DFT results

[r2SCAN+rVV10] HIO3 (P212121): V/N = 11.9 Å³/atom [measured: volume 12.63 Å³/atom (diffraction)]
[r2SCAN] RbB3H8 (Cmcm): formation energy relative to the convex hull = 49 meV per atom, energy of cohesion = 3.44 eV/atom, crystal density = 1.68 g/cm3
[r2SCAN] KZnB3O6 (P-1): V_zz(K) = 2.40 ×10²¹ V/m², EFG asymmetry parameter η at the K site = 0.99, magnitude of the K quadrupole coupling constant = 3.50 MHz, highest K NQR frequency = 2.01 MHz, V_zz(Zn) = 6.93 ×10²¹ V/m², EFG asymmetry parameter η at the Zn site = 0.38
[r2SCAN] BiAg5 (Cmmm): DOS(E_F) (with SOC) = 0.29 per eV per atom
[r2SCAN] tetragonal Nb5Ge3, (112) surface plane: E_surf = 2.05 J/m2
[r2SCAN+DMFT at 600 K with a fixed double counting] CaCo4N4 (I4/m), double counting: fixed, bands: r2scan, kelvin: 600: percentage of magnetic-ion-derived states at the poorer edge of the DMFT gap E_g, reported as 0 if E_g is zero or set by a wide band = 0.00 %
[r2SCAN+D3(BJ)] ZrSnS3Se (Pmn21), sheet, 1 layer: cleavage energy = 0.30 J/m2
[r2SCAN] α-AlCuCl4: V_zz(Cu) = -0.36 ×10²¹ V/m², EFG asymmetry parameter η at the Cu site = 0.00, magnitude of the Cu quadrupole coupling constant = 1.92 MHz, highest Cu NQR frequency = 0.958 MHz, V_zz(Al) = -0.125 ×10²¹ V/m², EFG asymmetry parameter η at the Al site = 0.26